Simulation summary

In3La10Te3 (space group P-62m, hexagonal) was studied in r2SCAN, where its electrons per atom (filled shells, In 5p) equals 2.3, its band centre from the Fermi level (filled shells, In 5p) equals -0.96 eV, its electrons per atom (filled shells, Te 5s) equals 1.6, its band centre from the Fermi level (filled shells, Te 5s) equals -12.05 eV, its electrons per atom (filled shells, Te 5p) equals 4.2 and its band centre from the Fermi level (filled shells, Te 5p) equals -3.90 eV.
Rh2ScTi (space group P4/mmm, tetragonal) was studied in r2SCAN, where its absorption of a small sphere in water (400 to 700 nm) equals 13 μm²/μm³ and its absorption of a small sphere in water (700 to 1350 nm) equals 6.0 μm²/μm³.
Pd3SiSr (space group Imma, orthorhombic) was studied in r2SCAN, where its wavelength (dip in reflectance) equals 740 nm and its reflectance (dip in reflectance) equals 45 %.
a film of Rh(111) (Fm-3m) on DyH2(111) (Fm-3m) was studied in r2SCAN+rVV10, where its work of separation equals 3.36 J/m², its shortest distance across equals 1.69 Å and its contact potential equals 2.26 eV.
Within r2SCAN, Ca2Pt3RuSi4 (space group P-4m2, tetragonal) is found to have a field gradient Vzz (Ca) of 0.83 ×10²¹ V/m², a field gradient's asymmetry (Ca) of 0.28, a quadrupole coupling size (Ca) of 0.823 MHz, a highest NQR line (Ca) of 0.175 MHz and a field gradient's asymmetry (Ru) of 0.00.
F on O's site in amorphous WO3 (mean over sites, Fermi level at the valence band's top, against F2 molecules and O2 molecules) was studied in r2SCAN (remark: the same calculation in HSE06 failed its lab check; a learned potential made the glass), where its formation energy (charge +1) equals -2.92 eV, its formation energy (charge 0) equals -0.36 eV and its formation energy (charge -1) equals 2.35 eV.
Substitutional Co on the Al site (Co(Al)) in amorphous Zr2Al2O7 (mean of the individual site values) was studied in HSE06 (remark: this method failed its lab check; a learned potential made the glass), where its transition level above valence band (+1/0) equals 0.99 eV, its transition level below conduction band (+1/0) equals 4.28 eV, its transition level above valence band (0/-1) equals 2.31 eV, its transition level below conduction band (0/-1) equals 2.96 eV, its transition level above valence band (-1/-2) equals 4.81 eV and its transition level below conduction band (-1/-2) equals 0.46 eV.
Within r2SCAN, Hf2CoIrAs2 (space group Pm) is found to have a nearest neighbours (Co–As) of 2.47 Å, a nearest neighbours (Hf–Co) of 2.49 Å and a nearest neighbours (Ir–As) of 2.59 Å.
GeSb4Te4 (space group P-3m1, trigonal) was studied in r2SCAN+rVV10, where its states at the Fermi level equals 0.033 per eV per atom.
AlFMoO4 (space group C2/c, monoclinic) was studied in G0W0@r2SCAN, where its theoretical excess of the least direct gap over the band gap by G0W0, before the exciton equals 0.12 eV.
Within r2SCAN+rVV10, IrRhTe4 (space group P2/m, monoclinic) is found to have a unscreened plasma energy of free electrons of 4.84 eV, a least unscreened plasma energy over polarisations of 3.87 eV, a lowest plasmon of 19.35 eV, a sunlight absorbed by an opaque piece of 44 %, a daylight through a 10 nm film of 25 % and a width of hyperbolic range of 0.00 eV.
Within HSE06 + SOC, holes in NbO2F (space group Ima2) is found to have a Seebeck coefficient at 600 K (doping 1e+18 per cm³) of 801 μV/K, a Seebeck coefficient at 600 K (doping 1e+19 per cm³) of 603 μV/K, a Seebeck coefficient at 600 K (doping 1e+20 per cm³) of 405 μV/K and a Seebeck coefficient at 600 K (doping 1e+21 per cm³) of 209 μV/K.
Within HSE06, Bi2LaSi (space group P4/mmm, tetragonal) (remark: doubtful) is found to have a density of states within about 0.2 eV of the Fermi level of 0.470 states/eV per atom and a mean Fermi velocity of 8.059 10⁵ m/s.
Within r2SCAN, SrLa8Co2 (space group C2/m) is found to have an interband ε2 (3 eV) of 12 and an interband ε2 (5 eV) of 4.1.
Within PBEsol, C15 TaV2 (space group Fd-3m) (-1% uniaxial strain along [110]) is found to have a volume of 14.6 Å³/atom. When unstrained TaV2 (Fd-3m) is measured, the volume is 15.29 Å³/atom (diffraction).
Ag2GaS4Sb (space group Pmn2_1, orthorhombic) was studied in r2SCAN, where its bulk over shear modulus equals 2.86, its longitudinal sound speed equals 3.81 km/s, its transverse sound speed equals 1.86 km/s, its mean sound speed equals 2.09 km/s, its Debye temperature equals 218 K and its minimum lattice thermal conductivity equals 0.52 W/(m K).